AsBaFe2Te2 [Cmcm] was studied in r2SCAN+rVV10, where its highest magnetic moment on any atom equals 3.03 μ_B, its saturation magnetic polarisation J_s equals 0.00 T and its min(E_non-FM) − E_FM equals -236 meV per magnetic atom.
Within PBEsol, Li4MgWN4 [Pmmn] (temperature: 300) is found to have a phonon contribution to the thermal conductivity along c at 300 K (Peierls–Boltzmann equation, GGA-PBEsol) of 7.34 W/(m·K).
LuO3Sm [Pnma] was studied in PBE, where its ρ equals 9.39 g/cm3 and its decomposition energy ΔE_d (compound minus competing phases) equals 101 meV atom⁻¹.
When GaSnSr (P63/mmc) is measured, the volume is 27.91 Å³/atom (diffraction). Within r2SCAN+rVV10, GaSnSr [P6_3/mmc] is found to have a volume of 28 Å3/atom.
NiMnAc2O6 [R-3] (transition: Curie) was studied in r2SCAN+U fit to orders, where its Curie-Weiss temperature from energy mapping equals 439 K, its spin-wave bandwidth from exchange constants fitted to magnetic orderings equals 245 meV and its magnon stiffness by total-energy mapping analysis equals 191 meV Å².
Within r2SCAN+rVV10, CuGaTe2 [C222] is found to have a magnetization M of 0.0 μB/atom.
Within DD-r2SCANH with spin-orbit coupling, S2ScTl [P6_3/mmc] is found to have a DD-r2SCANH minimum direct gap minus fundamental gap of 1.22 eV.
In the lab, K2Te (Fm-3m) shows a volume of 45.15 Å³/atom (diffraction). Within r2SCAN+rVV10, K2Te [P-62m] is found to have a volume of 40 Å3/atom.
Within PBEsol, diamond cubic Sn (at 2 GPa) is found to have an electronic density of states near the Fermi level (within about 0.2 eV) of 0.051 states/eV per atom.
Within r2SCAN+rVV10 with independent particles and r2SCAN+rVV10's gap, Ag2BaSe2 [P-3m1] is found to have an independent-particle electronic dielectric constant of 7.58 and a difference in optical absorption threshold between polarizations of 0.15 eV.
AlF6LiNa2 [I4_1/acd] was studied in r2SCAN, on the structure from r2SCAN+rVV10, where its optical relative permittivity at the r²SCAN level equals 1.82.
Within HSE06, ordered TlI0.5Br0.5 [Pmma] is found to have a calculated smallest direct band-gap energy E_g,dir of 2.45 eV.